Q: What does SevenNet-0 (machine-learned potential) give for CdZn3Au2Pd6 (No. 107) (remark: doubtful: it relaxed to a cell whose proportions differ from the given one's by over 8%)?
A: The lowest optical phonon at the zone centre (negative if imaginary) is 48.30 cm⁻¹.

Q: What does r2SCAN+U+rVV10 shifted to the HSE06 gap give for TcMnCl6 (No. 5)?
A: The calculated onset above band gap is 0.01 eV, the onset of direct absorption at 10 per μm is 2.68 eV, the direct absorption at 589 nm is 0.00 per μm and the efficiency of an ideal solar cell 0.5 μm thick by direct absorption is 10.2 %.

Q: What does DFT-r2SCAN give for Tb2Te4O11 (C2/c) (at 600 K)?
A: The lattice thermal conductivity within one 100 nm grain (a) is 1.7 W/(m K), the lattice thermal conductivity within one 100 nm grain (b) is 1.3 W/(m K) and the lattice thermal conductivity within one 100 nm grain (c) is 1.2 W/(m K).

Task: estimate the r2SCAN+rVV10 result for Fe3Si(111) on InSe(0001) [P6_3/mmc].
Answer: shortest distance across 2.37 Å and interface dipole -1.19 eV

Task: estimate the r2SCAN+rVV10 result for CdAg2SiTe3Se (No. 8) (at T = 300 K).
Answer: cubic forces at classical thermal displacements percent of harmonic 23, four phonon percent of heat carrying phonons scattering 29 and tunnelling percent of conductivity 20

Task: estimate the r2SCAN+rVV10 result for InGd3O6 (No. 148).
Answer: shear modulus 55 GPa and Young's modulus 146 GPa

Task: estimate the revPBE result for blue bronze Mo10K3O30.
Answer: lattice constant a 20.124 Å, lattice constant b 7.598 Å, lattice constant c 10.639 Å and cell angle β 122.15 degrees

Q: What does rev-vdW-DF2 give for Cs2AuAlH6 (Cm)?
A: The calculated smallest direct gap is 3.828 eV.

Task: estimate the r2SCAN+rVV10 result for amorphous Al–Hf–O–N (21.8 at.% Al, 19.3 at.% Hf, 34.2 at.% O and 24.7 at.% N) (remark: a learned potential made the glass).
Answer: mean Born charge (Al) 2.84 e, mean Born charge (Hf) 4.66 e, mean Born charge (N) -2.86 e and mean Born charge (O) -2.38 e

Q: What does DFT-HSE06 give for Ni3CoCa2 (No. 12) (under uniaxial strain of +1.2% in the [010] direction)?
A: The net moment is 0.09 μB per atom.

Q: What does r2SCAN+D3(BJ) give for SiSe2 (No. 164)?
A: The volume is 21.5 Å³ per atom.
Experimentally, SiSe2 (Ibam) has a volume of 28.28 Å³/atom (diffraction).

Task: estimate the DFT-PBEsol result for L12 Pt3In (Pm-3m) (+3.6% uniaxial strain along [001]).
Answer: lowest optical phonon at the zone centre (negative if imaginary) 93.13 cm⁻¹